monoclinic Ba₃CoMn₂O₉ [C2/m] by r2SCAN+U -> shear modulus 67.2 GPa, Young's modulus 170 GPa, Poisson ratio 0.26, density 6.24 g/cm³, hydrostatic bulk modulus 120 GPa, universal anisotropy index 0.47
cubic Rh₂FeGa [Fm-3m] by DFT-r2SCAN -> electrons per atom (filled shells, Rh 4d) 8.4, band centre from the Fermi level (filled shells, Rh 4d) -3.40 eV, electrons per atom (filled shells, Fe 3d) 6.4, band centre from the Fermi level (filled shells, Fe 3d) -4.35 eV, electrons per atom (filled shells, Ga 4s) 1.2, band centre from the Fermi level (filled shells, Ga 4s) -8.03 eV
TaRh2Pd [P4/mmm] by DFT-r2SCAN -> shear modulus 128 GPa, Young's modulus 332 GPa, Poisson ratio 0.29, density 14 g/cm³, hydrostatic bulk modulus 266 GPa, universal anisotropy index 0.36
orthorhombic Sr₃GaAs₃ [Cmce] by r2SCAN+rVV10 -> mean Bader basin volume (Sr) 20.6 Å³, mean Bader basin volume (Ga) 15.4 Å³, mean Bader basin volume (As) 40.5 Å³
rhombohedral Mg₄PdPt₂ [R-3m] by DFT-r2SCAN -> formation energy -0.77 eV per atom
rhombohedral Li₄TaNb₃O₁₂ [R3], Ti atom occupying a Ta lattice site by r2SCAN with HSE06 band edges -> transition level above valence band (+3/+2) 1.02 eV, transition level below conduction band (+3/+2) 4.01 eV
C26H32N2O2 [P1] by r2SCAN+rVV10 -> electron density of states mass 5.8 m_e, effective density of conduction states at 300 K 3.5e+20 per cm³, distance to the next conduction band 0.75 eV, hole density of states mass 21 m_e, effective density of valence states at 300 K 2.5e+21 per cm³, distance to the next valence band 1.04 eV
monoclinic NH₄VO(PO₄)·H₂O [P2₁] by DFT-HSE06 -> sizes of the largest moments within atomic spheres (V) 0.72 μB
trigonal YBiMoO₆ [P-31c] by r2SCAN with spin–orbit coupling -> valence spin splitting 0.00 meV, valence spin splitting coefficient α 0.00 eV Å, conduction spin splitting 0.00 meV, conduction spin splitting coefficient α 0.00 eV Å
orthorhombic Nd₃Cu₄Ge₄ [Immm] by DFT-PBEsol -> formation energy -0.64 eV per atom
In3AlP4 [R3m] by DFT-HSE06 -> calculated smallest direct gap 1.849 eV [observed: In3AlP4 (alloy, P63mc): band gap 2.05 eV (nanostructure, 300 K, cathodoluminescence)]
BiNb2O6 [Pnma], neutral O vacancy by DFT-r2SCAN -> change of the net moment by a vacancy -7.31 μB
tetragonal Zr₂TiAg [P4/mmm] by DFT-HSE06 -> lowest optical phonon at the zone centre (negative if imaginary) 102.0 cm⁻¹
triclinic CuSi₅(P₂O₇)₆ [P-1] by DFT-r2SCAN (remark: the magnetic order is undecided) -> net magnetic moment 0.02 μB per atom
rhombohedral Bi₁₀Te₃ [R-3m] by r2SCAN+rVV10 (remark: may be too low, without LO-TO splitting) -> highest phonon frequency 135 cm-1
rock-salt SrSe [Fm-3m] by B3LYP (remark: of the electrons alone, at long wavelengths) -> refractive index 2.12, birefringence 0.000 [observed: refractive index 2.22 (at 589 nm)]
tetragonal SbAsO₄ [I4₁/a] by HSE06@PBE -> calculated band gap 3.16 eV
Fm-3m NiSi2(111) on Pnma BaSi2O5(100) by r2SCAN+rVV10 with HSE06 band edges (remark: this method failed a lab check: a barrier's change between two metals on one substrate) -> electron barrier 4.84 eV, hole barrier 1.84 eV
hexagonal K₃GdSi₂O₇ [P6₃/mcm] by DFT-r2SCAN -> highest phonon frequency 1055 cm-1, mean phonon frequency 371 cm-1, Debye temperature of the mean phonon frequency 711 K, widest phonon gap 177 cm-1, zero point energy 68.9 meV/atom, isochoric specific heat at 298 K 0.550 J/(g K)
monoclinic AgRhS₂ [P2₁/m] by r2SCAN with spin–orbit coupling (remark: The undoped crystal's own electrons and holes change the coefficient by 10 μV/K or more up to 10¹⁸ per cm³ at 600 K and up to 10¹⁹ at 900 K, and the second set's often at heavier doping and lower temperature too. Those values, of which some even have their sign reversed, hang on the gap, and on giving electrons and holes the same relaxation time. r2SCAN usually makes a gap too narrow. HSE06 gives these bands a gap of 1.62 eV) -> undoped conductivity over relaxation time (best conducting, 600 K) 0.0057 ×10¹⁸ per Ω m s, undoped conductivity over relaxation time (best conducting, 900 K) 0.17 ×10¹⁸ per Ω m s, undoped conductivity over relaxation time (second, 600 K) 0.0047 ×10¹⁸ per Ω m s, undoped conductivity over relaxation time (second, 900 K) 0.15 ×10¹⁸ per Ω m s, undoped conductivity over relaxation time (third, 600 K) 0.0043 ×10¹⁸ per Ω m s, undoped conductivity over relaxation time (third, 900 K) 0.13 ×10¹⁸ per Ω m s
Bi2Cu2HfO4Se2 [I4/mmm] by DFT-r2SCAN (remark: has imaginary modes) -> most imaginary phonon frequency -177 cm-1, highest phonon frequency 607 cm-1
alpha-Bi₄(P₂Se₆)₃ by r2SCAN+rVV10 shifted to the HSE06 gap -> calculated onset above band gap 0.26 eV, onset of direct absorption at 10 per μm 2.56 eV, direct absorption at 589 nm 0.51 per μm, efficiency of an ideal solar cell 0.5 μm thick by direct absorption 17.8 %
orthorhombic Ba₅In₄Sb₆ [Pmmn] by r2SCAN+rVV10 -> static dielectric constant 19.0
tetragonal TaV₅Pt₂ [P-4m2] by DFT-r2SCAN -> field gradient Vzz (Ta) 17.7 ×10²¹ V/m², field gradient's asymmetry (Ta) 0.01, quadrupole coupling size (Ta) 1357 MHz, highest NQR line (Ta) 291 MHz